We ran DFT-r2SCAN on CuGa (space group C2/m) and found that its V_zz at the Cu nucleus is -2.23 ×10²¹ V/m², its EFG asymmetry parameter η at the Cu site is 0.82, its unsigned quadrupole coupling constant (QCC) of Cu is 11.9 MHz, its highest-frequency Cu NQR line is 6.56 MHz, its V_zz at the Ga nucleus is 5.43 ×10²¹ V/m² and its EFG asymmetry parameter η at the Ga site is 0.49.
When CdTe(100) (outermost layer a half-occupied layer of Cd, subsurface Te, from the bulk band edges) is calculated with r²SCAN+rVV10, the E_vac − E_CBM is 4.15 eV. In the lab, CdTe (cubic, F-43m) shows a surface electron affinity of 4.28 eV.
We ran DFT-r2SCAN on AlCuO6Te (space group No. 102) and found that its bulk modulus B_0 is 210 GPa.
We ran r²SCAN+rVV10 on C6H5F4NO3S (space group No. 14) and found that its volume per atom is 10.6 A^3/atom. In experiments on it, the volume is 11.78 Å³/atom (293 K, diffraction).
When Ni5PtSc6 (space group No. 65) is calculated with DFT-r2SCAN, the absorptive part of the interband relative permittivity at 0.5 eV is 16, the absorptive part of the interband relative permittivity at 0.75 eV is 17, the absorptive part of the interband relative permittivity at 1 eV is 14, the absorptive part of the interband relative permittivity at 1.25 eV is 8.0, the absorptive part of the interband relative permittivity at 1.5 eV is 7.3 and the absorptive part of the interband relative permittivity at 2 eV is 6.4.
We ran r²SCAN+U on Cl5MnNp (space group No. 15) and found that its computed bandgap is 2.72 eV.
When Co3Mn (space group No. 123) is calculated with DFT-r2SCAN, the unscreened plasma energy of the conduction electrons is 5.82 eV, the minimum Drude plasma frequency over polarization directions is 5.73 eV, the ħω of the lowest plasmon is 15.69 eV, the plasmonic figure of merit −ε′/ε″ at 633 nm is 0.08, the solar absorptance α_s (opaque) is 37 % and the luminous transmittance of a 10 nm thick film is 20 %.
We ran r²SCAN+rVV10 on Mg4SiS6 (space group Cc) and found that its volume per atom is 21.2 A^3/atom.